First-principles data

1. orthorhombic scandium oxybromide [Pnma]: hybrid DFT (HSE06) calculated bandgap energy 4.75 eV
2. Sn3Si5Ge8 [R3m]: hybrid DFT (HSE06) (remark: doubtful: it includes the strain energy of another functional's geometry) formation energy per atom 0.09 eV/atom
3. monoclinic Al2B4As3PSb2 [Cm], +3% uniaxial strain along [010]: PET-OMat-S (machine-learned potential) strain energy per atom 6.999 meV atom⁻¹, uniaxial tensile stress (negative in compression) 4.096 GPa
4. orthorhombic WBa2O5 [Pnma], positive charge carriers (holes): HSE06 with spin–orbit coupling (remark: The holes are so heavy that they may hop rather than move in bands, which the calculation assumes) Seebeck coefficient at 300 K and a carrier concentration of 1e+18 cm⁻³ 756 uV/K, Seebeck coefficient at 300 K and a carrier concentration of 1e+19 cm⁻³ 558 uV/K, Seebeck coefficient at 300 K and a carrier concentration of 1e+20 cm⁻³ 360 uV/K, Seebeck coefficient at 300 K and a carrier concentration of 1e+21 cm⁻³ 166 uV/K
5. AlSiO3 [P-31m], +1.5% biaxial strain in the (0001) plane, other dimensions held: vdW-DF2 harmonic mean of the directional hole effective masses 0.925 m0, strain energy per atom 6.290 meV atom⁻¹, mean in-plane stress σ∥ (positive = tensile) 5.504 GPa
6. monoclinic IrInCa2O6 [P21/c]: PBEsol+U (remark: without LO-TO splitting) maximum zone-center phonon frequency (no LO-TO splitting) 711 cm-1
7. Ca3Bi3As2PS3 [Cm]: DFT (r2SCAN) bulk modulus K 54 GPa
8. cubic Laves phase Rh2Gd: optB86b-vdW formation energy per atom -0.73 eV/atom; vs observed: formation enthalpy = -0.6778 eV/atom (powder, direct synthesis calorimetry)
9. monoclinic Pt3LaBa4O12 [C2/m]: DFT (r2SCAN) total spin moment (SOC included) 0.59 μB per formula unit
10. CaS (100) (Fm-3m)/AlP (110) (F-43m) stack: r2SCAN+rVV10 with HSE06 band edges valence band discontinuity ΔEv (positive if higher in CaS) -0.414 eV, conduction band discontinuity ΔEc (positive if higher in CaS) 0.716 eV
11. tetragonal AlAu4La2Ge3 [P-4m2]: DFT (r2SCAN) magnitude of the Al quadrupole coupling constant 8.28 MHz, highest pure quadrupole resonance frequency of aluminum 2.48 MHz
12. cubic NiBa2TeO6 [Fm-3m]: r2SCAN+U calculated min. direct gap 2.27 eV, calculated Eg (with SOC) 2.27 eV